Computed values

Compound & Space group & System & measured & Method & Remark & Result \\
\hline
Er$_{4}$O$_{3}$Br$_{4}$ & No. 25 & - & - & r2SCAN+rVV10 & - & hole density of states mass 4.3 m_e; effective density of valence states at 300 K 2.2e+20 per cm³ \\
YbNbO$_{4}$ (ytterbium niobate) & No. 15 & - & - & r²SCAN & the magnetic order is undecided & largest atomic moment 0.94 μB; magnetisation 0.16 T; lead of parallel spins over the best other order 0.0 meV per magnetic atom \\
Ca$_{4}$Co$_{2}$NiC$_{5}$ & No. 12 & - & - & r²SCAN & - & volume 15.5 Å³ per atom \\
BaDy$_{2}$PdO$_{5}$ & No. 127 & - & - & r²SCAN & - & hole mass (in the ab plane) 3.5 m_e; hole mass (along c) 2.5 m_e \\
RuCoPbO$_{6}$ & No. 149 & uniaxially strained by -1.5% along [0001] & - & r²SCAN & - & magnetic moment 0.14 μB per atom \\
MnFe$_{4}$N$_{5}$ & No. 82 & - & - & r²SCAN & - & volume 10.9 Å³ per atom \\
Ag$_{3}$SbSe$_{4}$ & No. 121 & - & - & HSE06 + spin-orbit coupling & - & hole mass in the heaviest direction 0.73 m_e; hole density of states mass 1.0 m_e; effective density of valence states at 300 K 2.6e+19 per cm³ \\
wolframite-type ScNbO4 & P2/c & - & - & r²SCAN & without LO-TO splitting & highest zone-center phonon 821 cm⁻¹ \\
Y$_{2}$Rh$_{2}$In$_{3}$ & No. 12 & - & - & r²SCAN & - & elastic constant (C11) 130 GPa; elastic constant (C12) 76.7 GPa; elastic constant (C13) 69.5 GPa; elastic constant (C22) 149 GPa; elastic constant (C23) 86.2 GPa; elastic constant (C33) 144 GPa \\
zinc-blende gallium(III) phosphide & - & vacancy–Zn complex (V$_{Ga}$–Zn$_{Ga}$) & - & HSE & Zn_Ga–v_Ga(0) can rearrange into a lower defect; the host may rearrange around Zn_Ga–v_Ga(0); Zn_Ga–v_Ga(-1) can rearrange into a lower defect; the host may rearrange around Zn_Ga–v_Ga(-1); Zn_Ga–v_Ga can rearrange into a lower defect & transition level above valence band (0/-1) 0.56 eV; transition level below conduction band (0/-1) 1.68 eV \\
Gd$_{6}$WO$_{12}$ & No. 148 & Gd/W site exchange, charge: 0 & - & r²SCAN & - & energy to exchange two nearby atoms 1.95 eV \\
Li$_{2}$CN$_{2}$ (lithium carbodiimide) & No. 166 & - & - & HSE06+BSE & - & binding energy of the lowest direct exciton 1.351 eV; refractive index at 589 nm with excitons 1.881 \\
WPdPt$_{2}$ & No. 123 & - & - & r²SCAN & - & mean Bader basin volume (W) 12.7 Å³; mean Bader basin volume (Pd) 14.9 Å³; mean Bader basin volume (Pt) 16.6 Å³ \\
La$_{2}$YMgCo & No. 123 & - & - & r²SCAN & - & field gradient Vzz (Mg) -0.18 ×10²¹ V/m²; field gradient's asymmetry (Mg) 0.00; quadrupole coupling size (Mg) 0.879 MHz; highest NQR line (Mg) 0.264 MHz; field gradient Vzz (Co) -10.2 ×10²¹ V/m²; field gradient's asymmetry (Co) 0.00 \\
Er3Al5O12 & Ia-3d & - & - & r²SCAN & - & formation energy -3.61 eV per atom \\
Cs$_{2}$CaCdSb$_{2}$ & No. 115 & - & - & N12 & - & volume 38.8 Å³ per atom \\
PbHfS3 & R-3 & - & - & HSE & - & calculated smallest direct gap 2.506 eV \\
Ti$_{17}$Ir$_{18}$Sn & No. 123 & - & - & r²SCAN & - & density 13.53 g/cm³; energy above competing phases 20 meV/atom; cohesive energy 6.78 eV/atom; states at Fermi level 0.63 per eV per atom \\
CaPd$_{5}$Au$_{2}$ & No. 139 & - & - & r²SCAN & - & unscreened plasma energy of free electrons 4.42 eV; plasmonic quality −ε1/ε2 at 633 nm 0.34; sunlight absorbed by an opaque piece 38 %; daylight through a 10 nm film 31 %; width of hyperbolic range 0.00 eV; mean interband ε2 from 800 to 2500 nm 37 \\
ScO$_{2}$ (scandium dioxide) & No. 12 & T = 300 K & - & r²SCAN & - & lattice thermal conductivity (a) 26 W/(m K); lattice thermal conductivity (b) 24 W/(m K); lattice thermal conductivity (c) 22 W/(m K) \\
RbTbS$_{2}$ & No. 166 & - & - & the study of doping limits (r2SCAN, against HSE06's band edges) & - & p-type doping limit above the valence-band top -0.05 eV; n-type doping limit below the conduction-band bottom -0.79 eV \\
AsPO$_{4}$ & No. 63 & - & AsPO4 (Pnma): volume 12.71 Å³/atom (diffraction) & PBEsol+D3 & - & volume 12.0 Å³ per atom \\
Ca$_{2}$NiCuAs$_{2}$ & No. 187 & - & - & r²SCAN & - & volume 19.6 Å³ per atom \\
Sb & R-3m & - & Sb (amorphous): band gap 0.1 eV & HSE06+D3(BJ) & - & calculated band gap 0.00 eV \\
Ba$_{6}$In$_{5}$N & No. 167 & - & - & r²SCAN & - & mean Bader basin volume (Ba) 32.9 Å³; mean Bader basin volume (In) 44.0 Å³; mean Bader basin volume (N) 21.1 Å³ \\
Ir$_{2}$S$_{3}$ (iridium sesquisulfide) & No. 167 & - & - & r²SCAN & - & electron mass (in the ab plane) 2.0 m_e; electron mass (along c) 0.83 m_e \\
zinc-blende SiGe & F-43m & P on Si's site next to a vacancy of Si, an ordered alloy & - & HSE & P_Si–v_Si(-1) can rearrange into a lower defect; P_Si–v_Si(-2) can rearrange into a lower defect; P_Si–v_Si can rearrange into a lower defect & transition level above valence band (-1/-2) 0.82 eV; transition level below conduction band (-1/-2) 0.28 eV \\
MgNi2H3 & Cmce & (110) surface, 6.0 Å film & - & HSE & - & density of states within about 0.2 eV of the Fermi level 0.105 states/eV per atom \\
V5Ge & Cmmm & - & - & r²SCAN & - & mean Bader charge (V) 0.25 e; mean Bader charge (Ge) -1.26 e \\
FeRhI$_{6}$ & No. 162 & - & - & r2SCAN+U+rVV10 & - & calculated band gap 0.91 eV \\
Sr$_{3}$CuZn$_{2}$ & No. 62 & - & - & r²SCAN & - & electrons per atom (filled shells, Cu 3d) 9.9; band centre from the Fermi level (filled shells, Cu 3d) -3.03 eV; electrons per atom (filled shells, Zn 3d) 10; band centre from the Fermi level (filled shells, Zn 3d) -7.36 eV \\
NbAs (niobium arsenide) & No. 109 & - & - & r²SCAN & - & shear modulus 97 GPa; Young's modulus 245 GPa \\